pseudowollastonite-type SrSiO3: calculated and measured properties

Volume
- calculated, r2SCAN meta-GGA: 14.9 Å³/atom
- calculated, DFT (PBEsol): 14.78 Å³/atom
- calculated, PET-OMat-S (machine-learned potential): 15.38 Å³/atom
- calculated, HSE06 hybrid DFT: 14.97 Å³/atom
- calculated, PET-OMATPES (a learned potential that was trained on r2SCAN), at its own relaxed structure and not DFT's: 14.92 Å³/atom
- calculated, PBE+D3: 14.94 Å³/atom
- calculated, rev-vdW-DF2: 14.97 Å³/atom
- calculated, r2SCAN+D4: 14.77 Å³/atom
- calculated, DFT-LDA: 14.2 Å³/atom
- calculated, DFT (PBE): 15.34 Å³/atom
- calculated, PBE0: 14.95 Å³/atom
- calculated, revPBE: 15.8 Å³/atom
- calculated, RPBE: 15.95 Å³/atom
- calculated, vdW-DF2: 15.72 Å³/atom
- expt.: 14.87 Å³/atom (293 K, diffraction)
- expt.: 14.92 Å³/atom (293 K, diffraction)

Heat capacity at 300 K
- calculated, r2SCAN meta-GGA: 88.5 J/(K mol SrSiO3)
- expt.: 20.815 cal/(mol K) (heat capacity, 298 K)
- expt.: 88.5 J/(mol K) (heat capacity, 298.15 K, evaluated compilation)
- expt.: 21.16 cal/(mol K) (heat capacity, 298 K)
- expt.: 88.3 J/(mol K) (heat capacity, 296.39 K)

Density
- calculated, HSEsol: 3.74 g/cm³
- calculated, r2SCANh: 3.67 g/cm³
- calculated, PBE0: 3.64 g/cm³
- calculated, r2SCAN meta-GGA: 3.65 g/cm³
- calculated, r2SCAN0: 3.69 g/cm³
- calculated, HSE06 hybrid DFT: 3.63 g/cm³
- calculated, r2SCAN+rVV10: 3.69 g/cm³
- expt.: 3.65 g/cm³ (monoclinic)

Formation energy
- calculated, HSE06 hybrid DFT: -3.132 eV/atom
- calculated, HSEsol: -3.21 eV/atom
- calculated, DFT-LDA: -3.355 eV/atom
- calculated, PET-MAD (a learned potential that was trained on r2SCAN), at its own relaxed structure and not DFT's: -3.284 eV/atom
- calculated, DFT (PBE): -3.012 eV/atom
- calculated, DFT (PBEsol): -3.088 eV/atom
- calculated, r2SCAN+rVV10: -3.313 eV/atom
- calculated, revPBE+D3: -3.005 eV/atom
- calculated, rVV10: -3.155 eV/atom
- calculated, optB86b-vdW: -3.167 eV/atom
- calculated, RPBE: -2.862 eV/atom
- calculated, PBE0: -3.146 eV/atom
- calculated, r2SCAN meta-GGA: -3.271 eV/atom
- calculated, MACE-MPA-0 (a learned potential that was trained on PBE), at its own relaxed structure and not DFT's: -2.975 eV/atom
- expt.: -1633.9 kJ/mol, or -3.3868 eV/atom (formation enthalpy, 298 K)
- expt.: -390.09 kcal/mol, or -3.3832 eV/atom (formation enthalpy, 298 K)

Static dielectric constant
- calculated, r2SCAN meta-GGA: 7.181
- calculated, r2SCANh: 7
- calculated, DFT (PBEsol): 7.842
- calculated, HSE06 hybrid DFT: 7.5
- expt.: 7 (approximate value)